Task: estimate the r2SCAN meta-GGA result for rhombohedral magnesium zirconium trioxide [R3c, #161].
Answer: V/N 11 Å³ per atom

Task: estimate the PBE result for −2%-strained GaN heterostructure with five AlN and then three GaN monolayers, a top layer of MoN and indium in plane 2 of the channel (remark: planes in order from the GaN).
Answer: two-dimensional carrier density n_2D 14.3 10¹²/cm², min. buckling of a nitride atomic layer 0.61 Å, depth of the channel electron gas 3.82 Å and subband splitting energy 0.993 eV

Task: estimate the DFT (PBE) result for GdBN2 [R-3m].
Answer: bulk modulus B 114 GPa

Task: estimate the r2SCAN+rVV10 result for hexagonal thallium monoiodide [P63/mmc, #194].
Answer: V/N 53 Å³ per atom
In experiments on TlI (Pm-3m), the volume is 36.99 Å³/atom (diffraction).